Calculated properties

tetragonal AlVMoO6 in #102
functional: r2SCAN+U
vibrational entropy at 50 K: 4.5 J/(mol K)
vibrational entropy at 100 K: 23.4 J/(mol K)
vibrational entropy at 200 K: 79.2 J/(mol K)
vibrational entropy at 298 K: 135.0 J/(mol K)
vibrational entropy at 600 K: 264.6 J/(mol K)
vibrational entropy at 1000 K: 372.6 J/(mol K)

cubic YCu4Ga in #216
functional: r²SCAN
convex hull distance ΔE_hull: 42 meV atom⁻¹
E_coh: 4.04 eV atom⁻¹
DOS(E_F): 0.02 per eV per atom
unrenormalised electronic heat capacity coefficient: 0.30 mJ/(mol K²)
theoretical density: 7.83 g/cc

tetragonal CaZnGa6 in #123
functional: r²SCAN
convex hull distance ΔE_hull: 19 meV atom⁻¹
E_coh: 2.83 eV atom⁻¹
DOS(E_F): 0.22 per eV per atom
unrenormalised electronic heat capacity coefficient: 4.16 mJ/(mol K²)
theoretical density: 5.68 g/cc

monoclinic TiZn2Al5 in #12, -2% biaxial strain parallel to (010)
functional: PBEsol+DMFT
Sommerfeld parameter γ: 6.608 mJ/(mol K²)

orthorhombic Y2CoSe in #63
functional: r²SCAN
convex hull distance ΔE_hull: 28 meV atom⁻¹
E_coh: 4.94 eV atom⁻¹
DOS(E_F): 0.39 per eV per atom
unrenormalised electronic heat capacity coefficient: 3.68 mJ/(mol K²)
theoretical density: 5.75 g/cc

cubic Ti3Al in #223
functional: PBEsol+DMFT
Sommerfeld parameter γ: 16.876 mJ/(mol K²)

amorphous Ti55Al27Nb18
functional: r²SCAN
remark: a learned potential made the glass; some cells are partly ordered
phonon entropy S_ph (T = 300 K): 3.52 k_B per atom
ZPE: 38.0 meV atom⁻¹

cubic CrAsTe in #198
functional: r²SCAN
C_V,m at 50 K: 20.4 J/(mol K)
C_V,m at 100 K: 47.1 J/(mol K)
C_V,m at 200 K: 65.4 J/(mol K)
C_V,m at 298 K: 70.5 J/(mol K)
C_V,m at 600 K: 73.8 J/(mol K)
C_V,m at 1000 K: 74.4 J/(mol K)

hexagonal PrRu3B2 in #191
functional: r²SCAN
convex hull distance ΔE_hull: 52 meV atom⁻¹
DOS(E_F): 0.61 per eV per atom
unrenormalised electronic heat capacity coefficient: 8.58 mJ/(mol K²)
theoretical density: 9.54 g/cc

Ba2Au3InSb4 in P-4m2
functional: r2SCAN+rVV10
convex hull distance ΔE_hull: 64 meV atom⁻¹
E_coh: 3.60 eV atom⁻¹
DOS(E_F): 0.28 per eV per atom
unrenormalised electronic heat capacity coefficient: 6.6 mJ/(mol K²)
theoretical density: 8.84 g/cc
energy of formation including the spin-orbit interaction: -0.630 eV atom⁻¹

rhombohedral Sc8As3SeS4 in #166
functional: r²SCAN
convex hull distance ΔE_hull: 15 meV atom⁻¹
E_coh: 5.35 eV atom⁻¹
DOS(E_F): 0.44 per eV per atom
unrenormalised electronic heat capacity coefficient: 16.5 mJ/(mol K²)
theoretical density: 4.31 g/cc

tetragonal TiRuCoP2 in #119
functional: PBEsol+DMFT
Sommerfeld parameter γ: 7.415 mJ/(mol K²)

rhombohedral PtSc6O12 in #148
functional: r²SCAN
convex hull distance ΔE_hull: 73 meV atom⁻¹
E_coh: 6.45 eV atom⁻¹
DOS(E_F): 0.18 per eV per atom
unrenormalised electronic heat capacity coefficient: 8.2 mJ/(mol K²)
theoretical density: 5.06 g/cc
energy of formation including the spin-orbit interaction: -3.098 eV atom⁻¹

shandite-type Rh3In2S2
functional: r²SCAN
convex hull distance ΔE_hull: 0.0 meV atom⁻¹
E_coh: 4.48 eV atom⁻¹
DOS(E_F): 0.46 per eV per atom
unrenormalised electronic heat capacity coefficient: 7.56 mJ/(mol K²)
theoretical density: 8.03 g/cc

tetragonal RuAl2 in #139
functional: PBEsol
lowest optical-branch frequency at the BZ center (negative for an imaginary mode): 252.4 cm^-1
coefficient of linear expansion at 300 K averaged over the three principal axes: 8.092 ppm/K
CTE perpendicular to c at 300 K: 6.538 ppm/K
linear thermal expansion coefficient parallel to the c axis at 300 K: 11.20 ppm/K
Grüneisen parameter at 300 K: 1.668
C_p at 300 K: 65.22 J/(mol K)
experiment: RuAl2 (orthorhombic TiSi2 type, Fddd): heat capacity = 62.01 J/(mol K) (ceramic, 300 K, laser flash)

rhombohedral Ga2S3 in #167
functional: r2SCAN, quasi-harmonic to first order, at constant pressure, with the electrons' part, if any
r2SCAN-calculated heat capacity Cp at 300 K: 115.0 J/(mol K)
experiment: Ga2S3 (Cc): heat capacity = 25 cal/(mol K) (298 K)

orthorhombic Ti2MnB2 in #71
functional: r²SCAN
convex hull distance ΔE_hull: 79 meV atom⁻¹
E_coh: 5.66 eV atom⁻¹
DOS(E_F): 0.41 per eV per atom
unrenormalised electronic heat capacity coefficient: 4.85 mJ/(mol K²)
theoretical density: 5.51 g/cc

orthorhombic ZrCr5MoP4 in #38
functional: PBEsol+DMFT
Sommerfeld parameter γ: 38.01 mJ/(mol K²)

cubic CrMn2Co in #225, +1.6% biaxial strain parallel to (110)
functional: PBEsol+DMFT
Sommerfeld parameter γ: 100.32 mJ/(mol K²)

Ti3W3Al2C4 in P-3m1
functional: PBEsol+DMFT
Sommerfeld parameter γ: 11.35 mJ/(mol K²)

YSi in Cmcm
functional: r²SCAN
convex hull distance ΔE_hull: 29 meV atom⁻¹
E_coh: 5.27 eV atom⁻¹
DOS(E_F): 0.56 per eV per atom
unrenormalised electronic heat capacity coefficient: 2.66 mJ/(mol K²)
theoretical density: 4.45 g/cc
experiment: YSi (Bf, Cmcm): density = 4.5 g/cm³

Ag2SbBr6 in Pnnm
functional: r2SCAN+rVV10
convex hull distance ΔE_hull: 22 meV atom⁻¹
E_coh: 2.48 eV atom⁻¹
DOS(E_F): 0.80 per eV per atom
unrenormalised electronic heat capacity coefficient: 17.01 mJ/(mol K²)
theoretical density: 5.25 g/cc
energy of formation including the spin-orbit interaction: -0.476 eV atom⁻¹

cubic Co3Al in #225
functional: PBEsol+DMFT
Sommerfeld parameter γ: 102.36 mJ/(mol K²)

tetragonal Pd2AuAl in #123
functional: PET-OMAD-S (machine-learned potential)
lowest optical-branch frequency at the BZ center (negative for an imaginary mode): 92.88 cm^-1
coefficient of linear expansion at 300 K averaged over the three principal axes: 12.83 ppm/K
Grüneisen parameter at 300 K: 2.458
C_p at 300 K: 96.48 J/(mol K)
entropy (298.15 K): 141.80 J/(mol K)

tetragonal Sr2MgAg3Ga4 in #115
functional: r²SCAN
convex hull distance ΔE_hull: 99 meV atom⁻¹
E_coh: 2.84 eV atom⁻¹
DOS(E_F): 0.51 per eV per atom
unrenormalised electronic heat capacity coefficient: 11.9 mJ/(mol K²)
theoretical density: 5.98 g/cc

amorphous Zr54W28Al18
functional: r²SCAN
remark: a learned potential made the glass
Fermi-level density of states: 0.86 per eV per atom
bare electronic specific heat coefficient: 2.4 ×10⁻⁴ k_B/K per atom

tetragonal Cd3SiO5 in #129
functional: r2SCAN, harmonic, at constant volume
harmonic phonon specific heat C_ph at 298 K using the r2SCAN functional: 172.8 J/(mol K)

Ca(H2PO4)2·H2O in P-1
functional: r2SCAN+rVV10
C_V,m at 50 K: 41 J/(mol K)
C_V,m at 100 K: 99 J/(mol K)
C_V,m at 200 K: 176 J/(mol K)
C_V,m at 298 K: 232 J/(mol K)
C_V,m at 600 K: 328 J/(mol K)
C_V,m at 1000 K: 378 J/(mol K)
experiment: heat capacity = 259.2 J/(mol K) for Ca(H2PO4)2(H2O) (298 K)

ScZrTa2C4 in I4/mmm
functional: r²SCAN
convex hull distance ΔE_hull: 39 meV atom⁻¹
E_coh: 7.85 eV atom⁻¹
DOS(E_F): 0.19 per eV per atom
unrenormalised electronic heat capacity coefficient: 3.52 mJ/(mol K²)
theoretical density: 9.64 g/cc
energy of formation including the spin-orbit interaction: -0.832 eV atom⁻¹

monoclinic Sc4TiVNi6 in #12, same cell size and shape as Sc4TiVPd6
functional: PBEsol+DMFT
Sommerfeld parameter γ: 36.31 mJ/(mol K²)

PrTbYb2S6 in P21/m
functional: r2SCAN+rVV10
DOS(E_F): 0.49 per eV per atom
unrenormalised electronic heat capacity coefficient: 11.5 mJ/(mol K²)
theoretical density: 6.02 g/cc
total magnetic moment without the 4f contributions of Pr and Tb: 0.00 μB per formula unit

tetragonal La3Rh2(CN)2N in #139
functional: r²SCAN
convex hull distance ΔE_hull: 27 meV atom⁻¹
E_coh: 6.13 eV atom⁻¹
DOS(E_F): 0.23 per eV per atom
unrenormalised electronic heat capacity coefficient: 5.3 mJ/(mol K²)
theoretical density: 7.85 g/cc